According to optB86b-vdW, POBrCl4 in Cm, no. 8 has a net magnetic moment μ of 0.0 μ_B/atom.

According to MS2, LiScS2 in R-3m, no. 166 (at 8 GPa) has a harmonic average of the effective mass of holes over crystal directions of 0.740 m₀.

At the PET-OMat-S (machine-learned potential) level, ordered Al0.75In0.25P in P-43m, no. 215 shows a ΔE_mix vs. F-43m InP and F-43m AlP of 9.606 meV/atom.

According to r²SCAN+rVV10, K2AgTaS4 in Fddd has a mean atomic volume of 27 A^3/atom. In experiments on it, the volume is 27.69 Å³/atom (diffraction).

According to r²SCAN+U, uranyl oxide in Pm-3n, no. 223 has a ΔEf of -2.6 eV atom⁻¹. When UO3 (phase not stated) is measured, the formation enthalpy is -1260 kJ/mol (298 K).

According to HSEsol, CsLiSe in P4/nmm has a net magnetic moment μ of 0.0 μ_B/atom.

According to DFT-r2SCAN, ordered Ga1.5Al0.5O3 in R3, no. 146 has a Fröhlich electron–LO-phonon coupling constant α for the conduction band of 1.33, an Eb of the large electron polaron of 114.4 meV, a Fröhlich polaron coupling constant αh of valence-band holes of 3.69, a binding energy of the large hole polaron of 328.7 meV, a clamped-ion dielectric constant ε∞ for polaron modeling of 3.75 and a static dielectric constant ε0 in the Fröhlich polaron model of 13.1.

According to DFT-r2SCAN, osmium trioxide in Pm-3m, no. 221 has a mean atomic volume of 13 A^3/atom.

According to DFT-r2SCAN, Co4Ga4Ge in R-3m has a ρ of 8.68 g/cc, an energy above the lowest-energy combination of other phases of 28 meV/atom, an atomization energy per atom of 3.94 eV atom⁻¹ and a density of states at the Fermi energy of 0.28 per eV per atom.

According to PBEsol+D3(BJ), ordered Mg0.5Zn0.5O in P-6m2, no. 187 (+2% biaxial strain in the (0001) plane) has a theoretical E_gap of 0.9 eV. Experimentally, Mg0.5Zn0.5O (alloy, P63mc) has a band gap of 4.5 eV (film).

At the DFT-r2SCAN level, Sm2CoGa3 in Pmm2, no. 25 shows a ΔEf of -0.5 eV atom⁻¹.

According to DFT-PBE, TaMo in Pm-3m has a mean atomic volume of 17 A^3/atom.

According to r²SCAN+U, Li5Ni8Al5O18 in Cm, no. 8 has a ρ of 4.95 g/cc and an energy above the lowest-energy combination of other phases of 44 meV/atom.

At the optB88-vdW level, a sheet of CaH4HgO4 shows an E_vac − E_CBM of 2.5 eV.

According to DFT-PBEsol, antifluorite sodium selenide in Fm-3m, no. 225 has a frequency of the lowest Γ-point optical mode (negative values denote imaginary frequencies) of 158.9 cm-1, an orientation-averaged phonon thermal conductivity at room temperature of 4.263 W m-1 K-1 and an isotropic average of the lattice thermal conductivity tensor at room temperature in the absence of isotopic disorder of 4.310 W m-1 K-1.

According to G0W0 with spin-orbit coupling, Ag2VO2(AsO4) in P-1, no. 2 has a theoretical E_gap of 3.1 eV.

At the r²SCAN+rVV10 level, KTlAu2Se4 in P4/m, no. 83 shows a mean atomic volume of 27 A^3/atom.

According to DFT-r2SCAN, SrCu2Be3 in P6/mmm, no. 191 has a ΔEf of 0.1 eV atom⁻¹.

At the DFT-HSE06 level, HgZnAsO4 in P-1 shows a theoretical direct band gap of 4.01 eV.

According to DFT (LDA), cubic Laves phase LuAl2 has a mean atomic volume of 18 A^3/atom.

At the PW91 level, scandium monoselenide in P63/mmc, no. 194 shows a density of electronic states g(E) within roughly 0.2 eV on either side of the Fermi level of 0.689 states/eV per atom, an average Fermi velocity of 3.599 10⁵ m/s, a modulus of rigidity (Hill average) of 48.85 GPa, an E_VRH of 122.3 GPa, a single-crystal elastic constant C11 of 125.8 GPa and a single-crystal elastic constant C12 of 41.18 GPa.

At the r²SCAN+rVV10 level, MgIn2S4 in Imma shows a hole effective mass in the heaviest direction of 1.64 m₀, a VB1–VB2 splitting at the VBM of 0.35 eV, a smallest vertical gap to the next band up among states near the conduction band edge of 0.39 eV, a minimum splitting between the top two valence bands near the VBM of 0.00 eV and a larger of the average electron and hole effective masses of 1.35 m₀.

According to r²SCAN+rVV10, lithium dihydrogen arsenate in P42cm, no. 101 has a ΔEf of -1.5 eV atom⁻¹.

According to DFT-PBEsol, ordered Cs0.5Rb0.5I in P4/mmm, no. 123 has a low-frequency dielectric constant of 9.